First-principles data

With the learned potential PET-MAD, at its own relaxed structure and not DFT's, we obtain for SnZn$_{2}$Au$_{2}$ (I4/mmm) an equilibrium volume predicted by a machine-learned interatomic potential of 18.64 Å^3/atom, a MLFF-predicted E$_{form}$ after MLFF relaxation of -0.122 eV/atom and a MLIP energy above competing phases (MLIP-relaxed structures) of 73 meV/atom. With the learned potential PET-MAD, at its own relaxed structure and not DFT's, we obtain for Mo$_{3}$Te$_{4}$S$_{2}$ (P31m) an equilibrium volume predicted by a machine-learned interatomic potential of 24.28 Å^3/atom, a MLFF-predicted E$_{form}$ after MLFF relaxation of -0.409 eV/atom and a MLIP energy above competing phases (MLIP-relaxed structures) of 127 meV/atom. With the learned potential PET-MAD, at its own relaxed structure and not DFT's, we obtain for Zr$_{2}$HfTe$_{3}$S$_{2}$ (R$\bar{3}$m) an equilibrium volume predicted by a machine-learned interatomic potential of 26.59 Å^3/atom, a MLFF-predicted E$_{form}$ after MLFF relaxation of -1.374 eV/atom and a MLIP energy above competing phases (MLIP-relaxed structures) of 30 meV/atom. Calculations on Ga$_{2}$Mg$_{2}$Ca (P4/mbm) with the learned potential PET-MAD, at its own relaxed structure and not DFT's yield an equilibrium volume predicted by a machine-learned interatomic potential of 21.96 Å^3/atom, a MLFF-predicted E$_{form}$ after MLFF relaxation of -0.219 eV/atom and a MLIP energy above competing phases (MLIP-relaxed structures) of 152 meV/atom. With the learned potential PET-MAD, at its own relaxed structure and not DFT's, we obtain for RhH2 (P-3m1) an equilibrium volume predicted by a machine-learned interatomic potential of 6.76 Å^3/atom, a MLFF-predicted E$_{form}$ after MLFF relaxation of 0.126 eV/atom and a MLIP energy above competing phases (MLIP-relaxed structures) of 126 meV/atom. With the learned potential PET-MAD, at its own relaxed structure and not DFT's, we obtain for LiY2Th5 (R-3m) an equilibrium volume predicted by a machine-learned interatomic potential of 30.45 Å^3/atom, a MLFF-predicted E$_{form}$ after MLFF relaxation of 0.046 eV/atom and a MLIP energy above competing phases (MLIP-relaxed structures) of 51 meV/atom. With the learned potential PET-OMATPES, at its own relaxed structure and not DFT's, we obtain for Ni$_{2}$ScB$_{2}$ (I4/mmm) an equilibrium volume predicted by a machine-learned interatomic potential of 10.14 Å^3/atom, a MLFF-predicted E$_{form}$ after MLFF relaxation of -0.599 eV/atom and a MLIP energy above competing phases (MLIP-relaxed structures) of 20 meV/atom. With the learned potential PET-MAD, at its own relaxed structure and not DFT's, we obtain for Pt$_{4}$Si$_{3}$P$_{2}$S$_{3}$ (R3) an equilibrium volume predicted by a machine-learned interatomic potential of 16.21 Å^3/atom, a MLFF-predicted E$_{form}$ after MLFF relaxation of -0.806 eV/atom and a MLIP energy above competing phases (MLIP-relaxed structures) of 9 meV/atom. Calculations on Mg$_{30}$Ba$_{5}$P$_{7}$ (P4/mmm) with the learned potential PET-MAD, at its own relaxed structure and not DFT's yield an equilibrium volume predicted by a machine-learned interatomic potential of 24.42 Å^3/atom, a MLFF-predicted E$_{form}$ after MLFF relaxation of -0.443 eV/atom and a MLIP energy above competing phases (MLIP-relaxed structures) of 61 meV/atom. Calculations on FeKCs$_{3}$Se$_{3}$ (P31c) with the learned potential PET-OMATPES, at its own relaxed structure and not DFT's yield an equilibrium volume predicted by a machine-learned interatomic potential of 40.30 Å^3/atom, a MLFF-predicted E$_{form}$ after MLFF relaxation of -1.128 eV/atom and a MLIP energy above competing phases (MLIP-relaxed structures) of 26 meV/atom. Calculations on WV$_{2}$O$_{6}$ (Fdd2) with the learned potential PET-OMATPES, at its own relaxed structure and not DFT's yield an equilibrium volume predicted by a machine-learned interatomic potential of 11.13 Å^3/atom, a MLFF-predicted E$_{form}$ after MLFF relaxation of -2.372 eV/atom and a MLIP energy above competing phases (MLIP-relaxed structures) of 124 meV/atom. In experiments on WV2O6 (P42/mnm), the volume is 10.54 Å³/atom (diffraction). With the learned potential PET-MAD, at its own relaxed structure and not DFT's, we obtain for AcPbF$_{5}$ (P1) an equilibrium volume predicted by a machine-learned interatomic potential of 16.11 Å^3/atom, a MLFF-predicted E$_{form}$ after MLFF relaxation of -3.633 eV/atom and a MLIP energy above competing phases (MLIP-relaxed structures) of 106 meV/atom. Calculations on MoSr$_{2}$O$_{5}$ (C2/m) with the learned potential PET-MAD, at its own relaxed structure and not DFT's yield an equilibrium volume predicted by a machine-learned interatomic potential of 17.15 Å^3/atom, a MLFF-predicted E$_{form}$ after MLFF relaxation of -2.742 eV/atom and a MLIP energy above competing phases (MLIP-relaxed structures) of 88 meV/atom. Calculations on TcGe (P2$_{1}$3) with the learned potential PET-MAD, at its own relaxed structure and not DFT's yield an equilibrium volume predicted by a machine-learned interatomic potential of 14.71 Å^3/atom, a MLFF-predicted E$_{form}$ after MLFF relaxation of -0.139 eV/atom and a MLIP energy above competing phases (MLIP-relaxed structures) of 43 meV/atom. With the learned potential PET-OMATPES, at its own relaxed structure and not DFT's, we obtain for Eu2SiO4 (I4/mmm) an equilibrium volume predicted by a machine-learned interatomic potential of 11.82 Å^3/atom, a MLFF-predicted E$_{form}$ after MLFF relaxation of -3.044 eV/atom and a MLIP energy above competing phases (MLIP-relaxed structures) of 131 meV/atom. When Eu2SiO4 (Pnma) is measured, the volume is 14.10 Å³/atom (diffraction).